Simulation summary

With PBEsol, we obtain for ScLa3P4 [Pm-3m] an isotropic shear modulus μ (Hill approximation) of 47.03 GPa, an E_Hill of 117.8 GPa, a maximum zone-centre vibrational frequency of the computational cell of 259.0 1/cm, a Hill-averaged Poisson ratio of 0.253, an aggregate compressional wave velocity V_P of 5.391 km s⁻¹ and a polycrystalline transverse sound velocity of 3.099 km s⁻¹.

With r2SCAN+rVV10, we obtain for Hg2O (mercury(I) oxide) [P-3m1] a net magnetization of 0.00 Bohr magnetons per atom.

Calculations on substitutional N on the O site (site 1 of 2) in Mg3TeO6 (magnesium orthotellurate) [R-3] (substituted fraction x = 1/24) with MACE-MPA-0 (machine-learned potential) yield a substitutional energy of 5.18 eV.

With PBEsol, we obtain for hexagonal tungsten carbide a ρλ along the c-axis of 27.92 10⁻¹⁶ Ω m².

With HSE06@PBE, we obtain for Si2GeO6 [C222] a calculated VBM–CBM gap of 6.66 eV.

With r2SCAN, Reuss's bound at 300 K, we obtain for K3LuB2O6 [Pnma] a bulk modulus (Reuss bound) at 300 K calculated with r²SCAN of 59.4 GPa.

With PBEsol, we obtain for AlCoRhTa [P4mm] a Θ_D (elastic) of 422.8 K.

With GFN1-xTB (tight binding), we obtain for GeC (germanium carbide) [R-3m] (+3% axial strain in the [1-100] direction) a hole effective mass (harmonic mean over directions) of 0.234 m₀, a total energy per atom referenced to zero strain of 8.776 meV atom⁻¹ and a uniaxial stress (tension positive) of 7.155 GPa.

With r²SCAN, we obtain for CoLiH3 [Pm-3m] a ρ of 3.42 g cm⁻³, an E_coh of 2.90 eV atom⁻¹ and a density of states at the Fermi level of 0.06 per eV per atom.

Experimentally, MnSe (cubic, Fm-3m) has a density of 5.35 g/cm³. Experimentally, MnSe (α, Fm-3m) has a cohesive energy of 697.5 kJ/mol (298 K, mass spectrometry). With PBE, we obtain for MnSe (manganese selenide) [P6_3/mmc] a ρ of 5.76 g cm⁻³, a ΔE vs. competing phases of 98 meV atom⁻¹, an E_coh of 3.61 eV atom⁻¹ and a density of states at the Fermi level of 0.06 per eV per atom.

With r2SCAN+rVV10 with independent particles and HSE06's gap, we obtain for BiTl2F5 [Amm2] (gap: HSE06, wavelength: 589, thickness: 500) a high-frequency dielectric constant ε_∞ in the independent-particle approximation of 3.67.

With r2SCAN+rVV10, we obtain for SrZnVO5H [P2_12_12_1] a calculated direct gap E_g^dir of 3.35 eV.

With PBEsol, we obtain for Sn2Ba3 [P4_32_12] a hole effective mass (harmonic mean over directions) of 0.852 m₀.

With r²SCAN, we obtain for ZnWO4 [P2/c] an electronic contribution to the dielectric constant from r2SCAN of 4.94.

As measured, LiF (Fm-3m) has a highest zone-centre phonon of 305.2 cm⁻¹. With r²SCAN, we obtain for LiF [Fm-3m] (remark: without LO-TO splitting) a highest Γ-point phonon frequency of 319 1/cm.

With r²SCAN, we obtain for CrSrTeO6 [P312] a cell volume per atom of 13.6 Å^3/atom.

With r²SCAN, we obtain for YB3O6 (yttrium metaborate) [Cc] a cell volume per atom of 8.1 Å^3/atom.

With PET-OMAD-S (machine-learned potential), we obtain for RuOS [Cmmm] a cell volume per atom of 13.3 Å^3/atom.

In the lab, Sc (P63/mmc) shows a C13 of 29.4 GPa (295 K, measured values compiled by Hearmon), a C33 of 107 GPa (295 K, measured values compiled by Hearmon), a C44 of 27.7 GPa (α, hcp, 300 K), a Poisson's ratio of 0.279 (polycrystal, 295 K), a longitudinal speed of sound of 5.57 km/s (polycrystal, transducer transit time) and a transverse speed of sound of 3.07 km/s. With PBEsol, we obtain for hcp scandium an elastic constant C13 of 29.67 GPa, an elastic constant C33 of 105.7 GPa, an elastic constant C44 of 32.51 GPa, a Hill-averaged Poisson ratio of 0.250, an aggregate compressional wave velocity V_P of 5.717 km s⁻¹ and a polycrystalline transverse sound velocity of 3.301 km s⁻¹.

Calculations on bcc lithium (+1.6% (001) biaxial strain, out-of-plane dimension fixed) with rev-vdW-DF2 yield a basal-plane resistivity scaling figure of merit (ρ_0λ) of 9.660 10⁻¹⁶ Ω m², a ρλ along the c-axis of 9.690 10⁻¹⁶ Ω m², a total energy per atom referenced to zero strain of 0.827 meV atom⁻¹ and an average of the two in-plane principal stresses (tension taken as positive) of 0.395 GPa.

With r²SCAN, we obtain for Zr6CN5 [C2/m] a ρ of 7.113 g cm⁻³, an avg. NN distance r_NN of 2.284 Å, a unit cell dimension a of 14.20 Å, a unit-cell edge length b of 3.262 Å, a c of 6.517 Å and a cell angle beta (conventional cell) of 103.3 °.

With r2SCAN+rVV10, we obtain for Ru3Sc5 [P6_3/mcm] a cell volume per atom of 18.6 Å^3/atom.

With PBEsol, we obtain for Nb2Ta [Fd-3m] (at the lattice parameters of TaV2) an electrical resistivity at 300 K of 13.4 μΩ·cm.

Calculations on TlBrO3 [R3m] with HSE06 yield a calculated direct gap E_g^dir of 5.19 eV.

As measured, ZnTe (F-43m) has an electron mass of 0.13 m_e. Calculations on sphalerite zinc telluride with LAK yield a m_e* of 0.11 m₀.

Calculations on B2AsSb [P-4m2] (+3.6% biaxial strain in the (001) plane) with PBEsol yield a lowest zone-center optical phonon frequency (negative if imaginary) of 154.3 1/cm.

Calculations on a freestanding sheet of 3R-molybdenum diselenide [R3m] (1 layer thick) with PET-OMat-S+D3(BJ) (machine-learned potential) yield a cleavage energy of 0.53 J/m2.

Calculations on SnSiO4 [I-4] (-3.6% axial strain in the [001] direction) with PBEsol yield a m_e* of 0.60 m₀.

With PBEsol, we obtain for WTiC [I-4m2] a lowest zone-center optical phonon frequency (negative if imaginary) of 120.5 1/cm, an ab-plane electron-phonon resistivity at 300 K of 43.52 μΩ·cm, a 300 K lattice-scattering resistivity along c of 48.60 μΩ·cm, an electron-phonon interaction constant lambda of 0.388 and an electronic mean free path at T = 300 K of 3.659 nm.

When unstrained CdTe (F-43m) is measured, the volume is 34.01 Å³/atom (diffraction). With PBE, we obtain for zinc-blende CdTe [F-43m] (+2.4% biaxial strain in the (001) plane) a cell volume per atom of 36.9 Å^3/atom.

Experimentally, CaSO4 (Cmcm) has a = 6.998, b = 6.245, c = 7.006 Å (diffraction, on the paper's own axes) and a density of 2.963 g/cm³ (anhydrite, 299 K). With r²SCAN, we obtain for anhydrite (calcium sulfate) a unit cell dimension a of 6.998 Å, a unit-cell edge length b of 6.209 Å, a c of 7.009 Å, a ρ of 2.969 g cm⁻³ and an avg. NN distance r_NN of 1.621 Å.

With r²SCAN, we obtain for Ac2O2Te [I4/mmm] (temperature: 300, carriers: holes, doping: 19) an AMSET hole mobility along the second-best axis at 300 K of 27 cm²/Vs, a fraction of hole scattering due to polar phonons in the pure crystal at 300 K of 95 %, an AMSET carrier mobility at a p-type doping level of 10¹⁹ cm⁻³ and T = 300 K of 32 cm²/Vs, a σ (p = 10¹⁹ cm⁻³, 300 K, AMSET) of 51 S/cm, a peak p-type ZT at 300 K with an assumed lattice thermal conductivity of 0.19 and a deformation potential E_def of the valence band of 4.9 eV.